Crystal & Space group & Case & Functional & Remark & Result & experimental value \\
\hline
W$_{5}$Ta$_{2}$Ti & Pm, No. 6 & - & HSE06 & - & average volume per atom 16.3 A^3/atom & - \\
Lu$_{4}$CaNaRbO$_{8}$ & Cmc2$_{1}$, No. 36 & - & r²SCAN & - & shear modulus μ 63 GPa; elastic modulus 158 GPa & - \\
RhMnSrGe$_{2}$(001) surface & I-4m2, No. 119 & Sr termination above Ge and, on the other side, Ge termination above MnRh & r²SCAN & - & average surface energy of the two slab faces 1.12 J/m²; mean direction-averaged surface stress (tensile positive) 0.6 N/m & - \\
P-3m1 SiTe2(01-11) on I-42m Cu2CdSnS4(001) & - & - & r2SCAN+rVV10 & - & shortest interatomic distance across the interface 2.62 angstrom; interface dipole -0.53 eV & - \\
2H-ScCuO2 & P63/mmc & W substituting for Sc, 1 in 8 & PBE0 & - & calculated widest gap in the density of states around E$_{F}$ 2.687 eV; calculated gap between the highest occupied and lowest unoccupied levels 2.687 eV; net spin magnetization integrated over the cell 3 μ_B; maximum atom-resolved spin moment 2.254 μ_B & undoped ScCuO2 (3-layer polytype, R-3m): optical gap = 3.88 eV (powder, UV-vis absorption spectra) \\
VGe$_{2}$ & Fddd, No. 70 & - & r2SCAN + spin-orbit coupling & - & V orbital moment for magnetization along the c axis -0.009 μ_B & - \\
NiLaO$_{6}$Br & P312, No. 149 & - & HISS & not the ground state & net magnetic moment μ 0.22 μB/atom & - \\
InCd$_{2}$AgS$_{4}$ & I-42m, No. 121 & N$_\text{S}$ & r2SCAN+rVV10 with HSE06 band edges & - & acceptor level (-1/0) above E$_{v}$ 0.69 eV; acceptor level (-1/0) below E$_{c}$ 1.07 eV & - \\
Bi(0001) on ZrO2(001) (baddeleyite structure) & - & - & r2SCAN+rVV10 with HSE06 band edges & - & n-type Schottky barrier height 1.67 eV & - \\
Sn$_{3}$Si$_{5}$ & R3m, No. 160 & - & PBEsol & - & lowest zone-centre optic mode frequency (negative when imaginary) 33.99 cm⁻¹ & - \\
IrRu$_{7}$O$_{16}$ & Immm, No. 71 & - & r²SCAN & - & average linear CTE at 100 K 0.9 ppm/K; average linear CTE at 200 K 2.8 ppm/K; average linear CTE at 300 K 4.3 ppm/K; average linear CTE at 400 K 5.1 ppm/K; average linear CTE at 500 K 5.5 ppm/K; average linear CTE at 700 K 6.0 ppm/K & - \\
AgBS$_{2}$ & P2$_{1}$, No. 4 & - & r²SCAN & signs depend on the cell's orientation & ionic contribution to the clamped EO tensor element r$_{43}$ -0.96 pm/V; ionic contribution to the clamped EO tensor element r$_{32}$ -1.40 pm/V; ionic contribution to the clamped EO tensor element r$_{22}$ 0.37 pm/V; ionic contribution to the clamped EO tensor element r$_{12}$ 2.45 pm/V; ionic contribution to the clamped EO tensor element r$_{63}$ 1.52 pm/V; ionic contribution to the clamped EO tensor element r$_{61}$ 1.70 pm/V & - \\
LaTaO4 & Cmc21 & N on O's site, site 4a at 0 0.47 0.39 & r2SCAN with HSE06 band edges & The perfect crystal gains by a distortion that a defect or a carrier set off in another calculation, so it is probably unstable at 0 K, and these numbers are for the undistorted form & emission bandwidth at 300 K for electron capture by a center of charge 0 0.72 eV & - \\
CaSr$_{2}$Se$_{3}$ & Immm, No. 71 & - & r2SCAN+rVV10 & - & root-mean-square displacement of Sr along one axis at 298 K 0.094 angstrom; root-mean-square displacement of Ca along one axis at 298 K 0.101 angstrom; root-mean-square displacement of Se along one axis at 298 K 0.094 angstrom & - \\
AlZnSbTe & Pmn2$_{1}$, No. 31 & - & HSE06 & - & calculated VBM–CBM gap 2.18 eV & - \\
Ni$_{3}$Si (110) grown on Nd$_{2}$O$_{2}$S (0001) & - & - & r2SCAN+rVV10 & - & shortest interatomic distance across the interface 1.89 angstrom; interface dipole 1.23 eV & - \\
Rb3Y3NpTe8 & R-3m & - & HSE06 & - & calculated VBM–CBM gap 1.29 eV & - \\
Cd$_{5}$Mg$_{3}$O$_{8}$ & R-3m, No. 166 & - & HSE06 & - & calculated lowest direct bandgap 1.63 eV; calculated E$_{gap}$ with SO coupling 1.62 eV & - \\
Zn6InGa2 & P4/mmm & - & r²SCAN & - & real part of the dielectric function at 633 nm -31; imaginary permittivity ε″ at 633 nm 22 & - \\
KAsF$_{6}$ & R-3m, No. 166 & - & r²SCAN & - & EFG V$_{zz}$ (K) 0.45 ×10²¹ V/m²; EFG asymmetry (K) 0.00; abs(C$_{Q}$) for K 0.656 MHz; K NQR frequency ν$_{NQR}$ (highest line) 0.328 MHz; EFG V$_{zz}$ (As) -0.40 ×10²¹ V/m²; EFG asymmetry (As) 0.00 & - \\
La4RuSeS2 & P2/m & - & r2SCAN+rVV10 & - & formation energy from the elements -1.79 eV atom⁻¹ & - \\
Re$_{5}$Pr$_{12}$C$_{15}$ & P-62m, No. 189 & - & r²SCAN & - & spectral position of the reflectivity minimum 600 nm; reflectance at the dip minimum 41 % & - \\
Cr$_{2}$BeO$_{4}$ & Pnma, No. 62 & at 300 K & r2SCAN+U & - & κ$_{lat}$ 48 W/(m·K); lattice contribution to thermal conductivity in the isotopically pure limit 48 W/(m·K); lattice thermal conductivity at a grain size of 100 nm 20 W/(m·K); phonon thermal diffusivity D$_{ph}$ 16 mm²/s; isochoric heat capacity per unit volume 2.96 MJ/(m³ K); heat-capacity-weighted anharmonic phonon linewidth as a percentage of frequency 0.41 & - \\
Mn$_{4}$LaSr$_{3}$O$_{12}$ & Im-3m, No. 229 & - & HSE06 & - & calculated VBM–CBM gap 0.00 eV & - \\